{"compound": "zircon-type ThGeO4", "method": "rVV10", "computed E_gap [eV]": 3.91}
{"compound": "MnI2", "space_group": "Ibam", "method": "r²SCAN+rVV10", "computed E_gap [eV]": 3.04, "lab value": "MnI2 (P-3m1): band gap = 4.4 eV (film, 1 layer, scanning tunnelling microscopy and spectroscopy)"}
{"compound": "Sc2Ca3C7", "space_group": "I4/mmm", "method": "HSE06", "computed E_gap [eV]": 0.60}
{"compound": "defect chalcopyrite HgGa2S4", "space_group": "I-4", "method": "r²SCANh", "computed E_gap [eV]": 2.67, "lab value": "band gap = 2.79 eV"}
{"compound": "Na2MnOF4", "space_group": "P4/m", "method": "r²SCAN+U", "computed E_gap [eV]": 2.29}
{"compound": "WC-type MoN", "space_group": "P-6m2", "method": "PBEsol", "computed E_gap [eV]": 0.00, "lab value": "MoN (hexagonal, ordered, P63mc): band gap = 0 eV (a metal, no gap)"}
{"compound": "MgI2", "space_group": "P-3m1", "method": "r²SCAN+rVV10", "computed E_gap [eV]": 1.28}
{"compound": "NaIrS2", "space_group": "R-3m", "method": "r²SCAN+rVV10", "computed E_gap [eV]": 1.36}